DFT results

- KN3 (potassium nitride) (space group R-3m): HSE06@PBE theoretical lowest direct band-gap energy E_dir 5.677 eV
- BaMg2 (space group P63/mmc): DFT-r2SCAN N(E) within ~0.4 eV of EF 0.773 states/eV per atom
- Al3SrBa2Si3H3 (space group R3): DFT-PBEsol polycrystalline longitudinal sound velocity 5.418 km/s, S-wave velocity of the polycrystalline material 3.340 km/s, Debye temperature from elastic wave velocities 406.0 K
- CdZnSe2 (cadmium zinc selenide) (space group P3m1): DFT-PBEsol theoretical lowest direct band-gap energy E_dir 0.641 eV; vs observed: CdZnSe2 (alloy, F-43m): band gap = 2.1 eV (experimental value quoted from Adachi's 2009 compilation)
- rutile OsO2, (001) biaxial strain, ε∥ = +3%, ε⊥ = 0: DFT-r2SCAN (remark: without LO-TO splitting) highest phonon wavenumber at q = 0 (without LO–TO splitting) 629 1/cm; vs observed: unstrained OsO2 (rutile, P42/mnm): highest zone-centre phonon = 727 cm⁻¹ (B2g, highest of Raman-active modes only, Raman scattering)
- A15 AuZr3 (space group Pm-3n): DFT-r2SCAN lattice parameter a 5.510 Å, crystal density 9.342 g/cm³, average nearest-neighbor distance 2.836 Å; vs observed: a = 5.482 Å (A15)
- TiTcP (titanium technetium phosphide) (space group Pnma): DFT-PBE cell volume per atom 14.2 Å³ per atom
- NaKB2O4 (space group R3): DFT-HSE06 theoretical E_gap 6.04 eV
- Sr2BiI (strontium bismuth iodide) (space group R-3m): r2SCAN+rVV10 crystal density 5.27 g/cm³, signed distance to the hull of all other phases (positive above) 14 meV per atom, cohesive energy per atom 3.44 eV per atom
- P2IBrCl6 (space group Cm): r2SCAN+D4 cell volume per atom 33.4 Å³ per atom
- rock-salt PbSe (space group Fm-3m), (111)-plane biaxial strain: -1%: SCAN energy relative to the unstrained structure 1.464 meV per atom, average in-plane stress (tensile positive) -0.786 GPa
- Sn3Si5 (space group P-43m): GFN1-xTB (tight binding) cell volume per atom 25.6 Å³ per atom
- PbSrZr2O6 (lead strontium zirconium oxide) (space group P4/mmm): DFT-PBEsol formation enthalpy -2.94 eV per atom
- rutile SnO2: DFT-PBEsol elastic constant C33 405.9 GPa, elastic constant C44 89.66 GPa, Poisson's ratio from the Hill-averaged bulk and shear moduli 0.301; vs observed: C33 = 449.6 GPa (cassiterite (rutile structure), 298 K), C44 = 103.1 GPa (cassiterite (rutile structure), 298 K), Poisson's ratio = 0.291 (polycrystal, 293 K)
- ScPd2B (scandium palladium boride) (space group P6_222): DFT-r2SCAN crystal density 7.50 g/cm³, signed distance to the hull of all other phases (positive above) 150 meV per atom, cohesive energy per atom 5.28 eV per atom, electronic density of states at the Fermi level N(EF) 0.19 per eV per atom
- SiSn (space group P6_3mc): DFT-PBEsol lowest zone-center optical phonon frequency (negative if imaginary) 42.13 1/cm, Tr(κL)/3 at 300 K 57.73 W/mK, lattice contribution to the thermal conductivity normal to the c axis at 300 K 61.49 W/mK, lattice contribution to the c-axis thermal conductivity at 300 K 50.22 W/mK, isotropic average of the lattice thermal conductivity tensor at 300 K in the absence of isotopic disorder 67.54 W/mK
- Ti3CO (space group P3m1): DFT-r2SCAN formation enthalpy -1.53 eV per atom
- demicheleite-(Cl) (BiSCl) (space group Pnma): r2SCAN+rVV10 electron density-of-states effective mass 1.09 m₀, m*e along the lightest axis 0.31 m₀, electron effective mass in the heaviest direction 1.71 m₀, energy separation to the next conduction band at the CBM 0.49 eV, hole DOS mass 1.54 m₀, smallest principal effective mass of holes 0.55 m₀
- NbW3S8 (niobium tungsten sulfide) (space group Pmm2), neutral sulfur monovacancy (site 1 of 4), 24 atoms per supercell, pure elements as reference: revPBE (remark: doubtful: it includes the strain energy of another functional's geometry) formation enthalpy 3.06 eV
- Rb2PtAs2 (rubidium platinum arsenide) (space group Cmcm): DFT-PBE crystal density 5.34 g/cm³, signed distance to the hull of all other phases (positive above) -133 meV per atom, cohesive energy per atom 3.10 eV per atom
- Y3ZnCl3 (yttrium zinc chloride) (space group Pm-3m): DFT-PBEsol crystal density 4.30 g/cm³, electronic density of states at the Fermi level N(EF) 0.13 per eV per atom
- CaPb2Br6 (calcium lead bromide) (space group P-62m): DFT-r2SCAN formation enthalpy -1.43 eV per atom
- ScAlN2 (scandium aluminum nitride) (space group R3m), under uniaxial strain of -0.8% in the [1-100] direction: DFT (LDA) (remark: doubtful: the k-points may have missed a band edge, or a crossing of bands) electron effective mass m* 1.51 m₀
- NaHf2S4 (sodium hafnium sulfide) (space group P2/m): r2SCAN+rVV10 maximum plasma frequency over all directions 4.02 eV, difference between the maximum and minimum plasma frequencies 2.98 eV